DFT results

* Al₂Mo₃W₃ in R32: DFT-HSE06 lowest optical phonon at the zone centre (negative if imaginary) 133.5 cm⁻¹
* SiGe₃ in R3m, biaxially strained by +3% in the (0001) plane, cell otherwise fixed: DFT-PBEsol lowest optical phonon at the zone centre (negative if imaginary) 53.89 cm⁻¹
* 1T-SnSe₂ in P-3m1, +2.25% [1-100] uniaxial strain: r2SCAN+D3(BJ) lowest optical phonon at the zone centre (negative if imaginary) 121.8 cm⁻¹, mean lattice thermal conductivity at 300 K 6.232 W/(m K), lattice thermal conductivity across the c axis at 300 K 8.554 W/(m K), mean lattice thermal conductivity at 300 K with a single isotope of each element 6.337 W/(m K) [experiment: unstrained SnSe2 (P-3m1): thermal conductivity = 0.9 W/(m K) (single crystal, along c, 300 K, laser flash), thermal conductivity = 6.9 W/(m K) (single crystal, in the basal plane, 300 K, laser flash)]
* GaZn₂Ca₃ in P4/mmm, biaxial ε_∥ = +1%, (100) plane: DFT-r2SCAN lowest optical phonon at the zone centre (negative if imaginary) 82.95 cm⁻¹
* MnGeN₂ in P6₃/mmc: SevenNet-l3i5 (machine-learned potential) lowest optical phonon at the zone centre (negative if imaginary) -153.2 cm⁻¹
* VTiHf₄ in Amm2: PET-OMat-S (machine-learned potential) lowest optical phonon at the zone centre (negative if imaginary) -40.64 cm⁻¹
* Sr3Al2SnGe in Imm2: SevenNet-l3i5 (machine-learned potential) lowest optical phonon at the zone centre (negative if imaginary) 45.40 cm⁻¹
* TiCu3 in Pm-3m, on the lattice of TiPd3: MACE-MPA-0 (machine-learned potential) lowest optical phonon at the zone centre (negative if imaginary) 80.09 cm⁻¹